Calculated properties

| Formula | Space group | Case | Functional | ΔG<sub>pbx</sub> (pH 7, 1.23 V) [eV atom⁻¹] | Dissolved plus gaseous atom fraction on an O- and H-free basis (pH = 7, E = 1.23 V) [%] | Volume ratio of oxygen-containing solid products to the parent phase at pH 7 and 1.23 V |
|---|---|---|---|---|---|---|
| Li<sub>2</sub>MnN<sub>2</sub> | P-3m1 | pH: 7 | a Pourbaix diagram (r²SCAN, with tabulated energies of ions and oxides) | 2.46 | 80 | 0.7 |
| rock-salt LaTe | Fm-3m | pH: 7 | a Pourbaix diagram (r²SCAN, with tabulated energies of ions and oxides) | 4.99 | 25 | 1.0 |
| SrH<sub>2</sub>Te<sub>2</sub>O<sub>8</sub> | P2<sub>1</sub>/c | pH: 7 | a Pourbaix diagram (r²SCAN, with tabulated energies of ions and oxides) | 0.03 | 100 | 0.0 |
| n = 2 Ruddlesden–Popper Sr<sub>3</sub>Ti<sub>2</sub>O<sub>7</sub> | - | pH: 7 | a Pourbaix diagram (r²SCAN, with tabulated energies of ions and oxides) | 0.25 | 60 | 0.4 |